{"compound": "Ag2MgSnTe4", "space_group": "I-42m", "method": "r2SCAN+rVV10", "heat capacity at constant volume (50 K) [J/(mol K)]": 99.2, "heat capacity at constant volume (100 K) [J/(mol K)]": 154.4, "heat capacity at constant volume (200 K) [J/(mol K)]": 185.6, "heat capacity at constant volume (298 K) [J/(mol K)]": 192.8, "heat capacity at constant volume (600 K) [J/(mol K)]": 197.6, "heat capacity at constant volume (1000 K) [J/(mol K)]": 199.2}
{"compound": "melt-quenched amorphous La0.54Y0.24Al0.22O0.63N0.58", "method": "r2SCAN+rVV10", "remark": "a learned potential made the glass", "vibrational entropy at 300 K [k_B per atom]": 2.84, "zero point energy EZP [meV atom⁻¹]": 58.5}
{"compound": "Ba5Au2In", "space_group": "I4/mcm", "method": "DFT (r2SCAN)", "convex hull distance ΔE_hull [meV atom⁻¹]": 1, "atomisation energy per atom [eV/atom]": 3.00, "N(EF) [per eV per atom]": 0.87, "Sommerfeld parameter γ from the bare DOS at EF [mJ/(mol K²)]": 16.48, "calculated density [g cm⁻³]": 6.14, "ΔHf (incl. SOC) [eV/atom]": -0.580}
{"compound": "melt-quenched amorphous Ge35Te26Se21Ga18", "method": "r2SCAN+rVV10", "remark": "a learned potential made the glass", "vibrational entropy at 300 K [k_B per atom]": 4.94, "zero point energy EZP [meV atom⁻¹]": 25.1}
{"compound": "Y4BiSb3", "space_group": "Pm-3m", "method": "r2SCAN+rVV10", "convex hull distance ΔE_hull [meV atom⁻¹]": 3, "atomisation energy per atom [eV/atom]": 4.87, "N(EF) [per eV per atom]": 0.10, "Sommerfeld parameter γ from the bare DOS at EF [mJ/(mol K²)]": 1.92, "calculated density [g cm⁻³]": 6.44, "ΔHf (incl. SOC) [eV/atom]": -1.335}
{"compound": "HfTaN3", "space_group": "Pnma", "method": "r2SCAN, harmonic", "r2SCAN first phonon gap ω_top/ω_bottom (no gap = 1)": 1.31, "r2SCAN zero-point vibrational energy [meV atom⁻¹]": 73.3, "lattice vibrational entropy (r2SCAN, T = 298 K) [J/(mol K)]": 89.0}
{"compound": "TlCuPaS4", "space_group": "P21/m", "method": "DFT (r2SCAN)", "convex hull distance ΔE_hull [meV atom⁻¹]": 12, "atomisation energy per atom [eV/atom]": 4.55, "N(EF) [per eV per atom]": 0.12, "Sommerfeld parameter γ from the bare DOS at EF [mJ/(mol K²)]": 1.89, "calculated density [g cm⁻³]": 6.56, "ΔHf (incl. SOC) [eV/atom]": -1.077}
{"compound": "ZrSnS2", "space_group": "P63/mmc", "method": "DFT (r2SCAN)", "convex hull distance ΔE_hull [meV atom⁻¹]": 132, "atomisation energy per atom [eV/atom]": 4.93, "N(EF) [per eV per atom]": 0.34, "Sommerfeld parameter γ from the bare DOS at EF [mJ/(mol K²)]": 3.20, "calculated density [g cm⁻³]": 4.81, "ΔHf (incl. SOC) [eV/atom]": -1.209}
{"compound": "Ti3Mn2Si3", "space_group": "Cmcm", "method": "DFT (r2SCAN)", "convex hull distance ΔE_hull [meV atom⁻¹]": 86, "atomisation energy per atom [eV/atom]": 4.93, "N(EF) [per eV per atom]": 0.69, "Sommerfeld parameter γ from the bare DOS at EF [mJ/(mol K²)]": 13.04, "calculated density [g cm⁻³]": 4.87}
{"compound": "CdSnAs2", "space_group": "P-4m2", "experiment": "CdSnAs2 (I-42d): linear thermal expansion coefficient = 4.7 10⁻⁶/K (300 K), heat capacity = 97.6 J/(mol K), standard entropy = 173.3 J/(mol K)", "method": "DFT (r2SCAN)", "lowest optical phonon frequency at Γ (imaginary shown as negative) [cm⁻¹]": 44.76, "orientation-averaged linear thermal expansion coefficient αL(300 K) [×10⁻⁶ K⁻¹]": 5.591, "Gruneisen gamma at 300 K": 0.666, "constant-pressure heat capacity at 300 K [J/(mol K)]": 95.60, "298.15 K entropy [J/(mol K)]": 158.36}
{"compound": "In3GaN4", "space_group": "P-43m", "method": "PET-OMAD-S (machine-learned potential)", "orientation-averaged linear thermal expansion coefficient αL(300 K) [×10⁻⁶ K⁻¹]": 4.016, "Gruneisen gamma at 300 K": 0.764, "constant-pressure heat capacity at 300 K [J/(mol K)]": 154.64, "298.15 K entropy [J/(mol K)]": 172.88}
{"compound": "Ca2Ru12P7", "space_group": "P-6", "method": "DFT (r2SCAN)", "convex hull distance ΔE_hull [meV atom⁻¹]": 0.0, "atomisation energy per atom [eV/atom]": 5.64, "N(EF) [per eV per atom]": 0.49, "Sommerfeld parameter γ from the bare DOS at EF [mJ/(mol K²)]": 24.1, "calculated density [g cm⁻³]": 8.40}
{"compound": "CaNiPdGeSi", "space_group": "P4/nmm", "system": "(1+1) SL", "method": "PBEsol+DMFT", "Sommerfeld parameter γ [mJ/(mol K²)]": 6.150}
{"compound": "SrIr5Zn7", "space_group": "Imm2", "method": "DFT (r2SCAN)", "convex hull distance ΔE_hull [meV atom⁻¹]": 45, "atomisation energy per atom [eV/atom]": 3.95, "N(EF) [per eV per atom]": 0.46, "Sommerfeld parameter γ from the bare DOS at EF [mJ/(mol K²)]": 14.2, "calculated density [g cm⁻³]": 12.08, "ΔHf (incl. SOC) [eV/atom]": -0.277}
{"compound": "chromium(IV) oxide (CrO2)", "space_group": "Pbcn", "experiment": "CrO2 (P42/mnm): standard entropy = 51 J/(mol K) (298 K)", "method": "r2SCAN+U, harmonic", "upper limit over lower limit of the lowest-frequency gap in the r2SCAN+U phonon spectrum (set to 1 without a gap)": 1.02, "zero-point vibrational energy (ZPVE) calculated with r2SCAN+U [meV atom⁻¹]": 75.9, "vibrational entropy at 298 K (r2SCAN+U) [J/(mol K)]": 41.7}
{"compound": "MgCd2Se2S", "space_group": "Cmc21", "method": "r2SCAN+rVV10", "heat capacity at constant volume (50 K) [J/(mol K)]": 53.4, "heat capacity at constant volume (100 K) [J/(mol K)]": 95.4, "heat capacity at constant volume (200 K) [J/(mol K)]": 129.6, "heat capacity at constant volume (298 K) [J/(mol K)]": 139.8, "heat capacity at constant volume (600 K) [J/(mol K)]": 147.0, "heat capacity at constant volume (1000 K) [J/(mol K)]": 148.8}
{"compound": "La2InTe", "space_group": "R-3m", "method": "r2SCAN, quasi-harmonic to first order, at constant pressure, with the electrons' part, if any", "constant-pressure heat capacity Cp at 300 K computed with the r2SCAN functional [J/(mol K)]": 100.8}
{"compound": "GaAlSb2", "space_group": "I-42d", "method": "r2SCAN+rVV10", "heat capacity at constant volume (50 K) [J/(mol K)]": 33.2, "heat capacity at constant volume (100 K) [J/(mol K)]": 61.2, "heat capacity at constant volume (200 K) [J/(mol K)]": 85.6, "heat capacity at constant volume (298 K) [J/(mol K)]": 92.8, "heat capacity at constant volume (600 K) [J/(mol K)]": 98.0, "heat capacity at constant volume (1000 K) [J/(mol K)]": 99.2}
{"compound": "HfNi5", "space_group": "F-43m", "method": "PBEsol+DMFT", "Sommerfeld parameter γ [mJ/(mol K²)]": 30.954}
{"compound": "A-type gadolinium sesquioxide (Gd2O3)", "experiment": "Gd2O3 (Ia-3): heat capacity = 106.7 J/(mol K) (298.15 K, evaluated compilation)", "method": "a learned potential, harmonic, at constant volume, on a structure that the potential relaxed and DFT didn't", "constant-volume heat capacity CV at 298 K (MLIP, harmonic approximation) [J/(mol K)]": 103.5}
{"compound": "Sc3CoAg2", "space_group": "Cmmm", "method": "DFT (r2SCAN)", "convex hull distance ΔE_hull [meV atom⁻¹]": 29, "atomisation energy per atom [eV/atom]": 4.03, "N(EF) [per eV per atom]": 0.64, "Sommerfeld parameter γ from the bare DOS at EF [mJ/(mol K²)]": 9.12, "calculated density [g cm⁻³]": 6.11}
{"compound": "VPd5", "space_group": "Cmmm", "system": "-2.4% biaxial strain in the (100) plane, other dimensions held", "method": "PBEsol+DMFT", "Sommerfeld parameter γ [mJ/(mol K²)]": 27.474}
{"compound": "NiTeSe", "space_group": "P3m1", "experiment": "NiTeSe (kitkaite, P-3m1): density = 7.22 g/cm³ (calculated from X-ray cell)", "method": "r2SCAN+rVV10", "convex hull distance ΔE_hull [meV atom⁻¹]": 7, "atomisation energy per atom [eV/atom]": 3.66, "N(EF) [per eV per atom]": 0.41, "Sommerfeld parameter γ from the bare DOS at EF [mJ/(mol K²)]": 2.91, "calculated density [g cm⁻³]": 7.29, "ΔHf (incl. SOC) [eV/atom]": -0.288}
{"compound": "ScPtCo4", "space_group": "F-43m", "method": "PBEsol+DMFT", "Sommerfeld parameter γ [mJ/(mol K²)]": 88.26}
{"compound": "Y2PtGe6", "space_group": "Cmce", "method": "DFT (r2SCAN)", "convex hull distance ΔE_hull [meV atom⁻¹]": 0.0, "atomisation energy per atom [eV/atom]": 4.79, "N(EF) [per eV per atom]": 0.18, "Sommerfeld parameter γ from the bare DOS at EF [mJ/(mol K²)]": 3.78, "calculated density [g cm⁻³]": 7.52, "ΔHf (incl. SOC) [eV/atom]": -0.656}
{"compound": "CaNi3(P2O7)2", "space_group": "P2_1/c", "method": "r2SCAN+U", "50 K vibrational entropy [J/(mol K)]": 15, "100 K vibrational entropy [J/(mol K)]": 73, "200 K vibrational entropy [J/(mol K)]": 218, "298 K vibrational entropy [J/(mol K)]": 343, "600 K vibrational entropy [J/(mol K)]": 638, "1000 K vibrational entropy [J/(mol K)]": 893}
{"compound": "ScGeMoO6", "space_group": "P4_2nm", "method": "r2SCAN+U", "heat capacity at constant volume (50 K) [J/(mol K)]": 13.5, "heat capacity at constant volume (100 K) [J/(mol K)]": 52.2, "heat capacity at constant volume (200 K) [J/(mol K)]": 123.3, "heat capacity at constant volume (298 K) [J/(mol K)]": 163.8, "heat capacity at constant volume (600 K) [J/(mol K)]": 205.2, "heat capacity at constant volume (1000 K) [J/(mol K)]": 216.9}
{"compound": "NdPdSb2", "space_group": "P4/nmm", "method": "DFT (r2SCAN)", "remark": "4f levels left out", "convex hull distance ΔE_hull [meV atom⁻¹]": 18, "N(EF) [per eV per atom]": 0.61, "Sommerfeld parameter γ from the bare DOS at EF [mJ/(mol K²)]": 5.72, "calculated density [g cm⁻³]": 8.24, "ΔHf (incl. SOC) [eV/atom]": -0.930}
{"compound": "Gd4Ni13C4", "space_group": "Cmmm", "method": "DFT (r2SCAN)", "convex hull distance ΔE_hull [meV atom⁻¹]": 10, "atomisation energy per atom [eV/atom]": 5.40, "N(EF) [per eV per atom]": 0.40, "Sommerfeld parameter γ from the bare DOS at EF [mJ/(mol K²)]": 19.7, "calculated density [g cm⁻³]": 8.87}
{"compound": "Ti2SiPTe2", "space_group": "P-4m2", "system": "lattice fixed to that of Hf2SiPTe2", "method": "PBEsol+DMFT", "Sommerfeld parameter γ [mJ/(mol K²)]": 5.784}
{"compound": "MgIn2Ga3", "space_group": "C2/c", "method": "DFT (r2SCAN)", "convex hull distance ΔE_hull [meV atom⁻¹]": 110, "atomisation energy per atom [eV/atom]": 2.47, "N(EF) [per eV per atom]": 0.37, "Sommerfeld parameter γ from the bare DOS at EF [mJ/(mol K²)]": 5.22, "calculated density [g cm⁻³]": 6.03}
{"compound": "Mg2Zn3SeS4", "space_group": "I-4m2", "method": "DFT (r2SCAN)", "50 K vibrational entropy [J/(mol K)]": 32, "100 K vibrational entropy [J/(mol K)]": 94, "200 K vibrational entropy [J/(mol K)]": 209, "298 K vibrational entropy [J/(mol K)]": 294, "600 K vibrational entropy [J/(mol K)]": 459, "1000 K vibrational entropy [J/(mol K)]": 584}